Within r2SCAN+U+rVV10, VF₃·3H₂O (space group R3m) (remark: without LO-TO splitting) is found to have a top zone-centre optical mode of 3335 cm⁻¹. Within PBEsol+U, Cu₂LuLaO₂Se₂ (space group P4mm) (remark: without LO-TO splitting) is found to have a top zone-centre optical mode of 489 cm⁻¹. Within SevenNet-l3i5 (machine-learned potential), LiSiNO (space group R3m) (remark: without LO-TO splitting) is found to have a top zone-centre optical mode of 1020 cm⁻¹. sanguite (KCuCl3) (space group P21/c) was studied in r2SCAN (remark: without LO-TO splitting), where its top zone-centre optical mode equals 312 cm⁻¹. Zn₂AgCa (space group R3m) was studied in PBEsol (remark: without LO-TO splitting), where its top zone-centre optical mode equals 199 cm⁻¹. Within PBEsol, AlTa₄C₃ MAX phase (remark: without LO-TO splitting) is found to have a top zone-centre optical mode of 726 cm⁻¹. In the lab, AlTa4C3 (P63/mmc) shows a highest zone-centre phonon of 685 cm⁻¹ (α, highest Raman-active mode, E1g, Raman spectroscopy). Within r2SCAN, AgIO3 (space group R3m) (remark: without LO-TO splitting) is found to have a top zone-centre optical mode of 746 cm⁻¹. Within PET-OMat-S (machine-learned potential), Y4Ti4Sn3Ge (space group I4mm) (remark: without LO-TO splitting) is found to have a top zone-centre optical mode of 230 cm⁻¹. GaZn₂PN₄ (space group I4̄) was studied in HSE06 (remark: without LO-TO splitting), where its top zone-centre optical mode equals 905 cm⁻¹. Within PET-OMat-S (machine-learned potential), InNaLi₂Cl₆ (space group R3) (-0.8% biaxial strain in the (10-10) plane) (remark: without LO-TO splitting) is found to have a top zone-centre optical mode of 270 cm⁻¹. ZnGaAlS2O2 (space group C2) (-1% biaxial strain in the (001) plane) was studied in HSE06 (remark: without LO-TO splitting), where its top zone-centre optical mode equals 719 cm⁻¹. SnAs₂Te₄ (space group R3̄m) was studied in r2SCAN+rVV10 (remark: has imaginary modes; without LO-TO splitting), where its top zone-centre optical mode equals 188 cm⁻¹. Within r2SCAN, NbRhO₄ (space group I4₁md) (remark: without LO-TO splitting) is found to have a top zone-centre optical mode of 812 cm⁻¹. Within r2SCAN, Cs₃Ba₄C₃O₉F₅ (space group P6₃mc) (remark: has imaginary modes; without LO-TO splitting) is found to have a top zone-centre optical mode of 1450 cm⁻¹. Within MACE-MPA-0 (machine-learned potential), KCuGaBO4 (space group I-4) (remark: without LO-TO splitting) is found to have a top zone-centre optical mode of 826 cm⁻¹. ZnMg₄O₅ (space group I4/mmm) (at 6 GPa) was studied in PBEsol (remark: without LO-TO splitting), where its top zone-centre optical mode equals 652 cm⁻¹. Ni₂PtTa (space group P4/mmm) was studied in HSE06 (remark: without LO-TO splitting), where its top zone-centre optical mode equals 234 cm⁻¹. Rb2PdI6 (space group Fm-3m) was studied in r2SCAN+rVV10 (remark: has imaginary modes; without LO-TO splitting), where its top zone-centre optical mode equals 203 cm⁻¹. Fe₅B₂ (space group Cmmm) was studied in r2SCAN (remark: without LO-TO splitting), where its top zone-centre optical mode equals 831 cm⁻¹. Pb₂TiO₆ (space group P3̄1m) was studied in PBEsol (remark: without LO-TO splitting), where its top zone-centre optical mode equals 641 cm⁻¹. Within HSE06, TlRuBa₂O₆ (space group Fm3̄m) (on the lattice of Ba2RuAlO6) (remark: without LO-TO splitting) is found to have a top zone-centre optical mode of 981 cm⁻¹. 1T-PtS2 (space group P-3m1) (+3.38% shear strain between [1-100] and [0001]) was studied in LDA (remark: doubtful: it relaxed to a cell whose proportions differ from the given one's by over 8%; without LO-TO splitting), where its top zone-centre optical mode equals 339 cm⁻¹. In the lab, PtS2 (P-3m1) shows a highest zone-centre phonon of 343 cm⁻¹ (film, Raman). Within r2SCAN, AlCdSbSe (space group R3m) (remark: without LO-TO splitting) is found to have a top zone-centre optical mode of 341 cm⁻¹. CoAlPb (space group Pnma) was studied in PET-OMat-S (machine-learned potential) (remark: without LO-TO splitting), where its top zone-centre optical mode equals 294 cm⁻¹.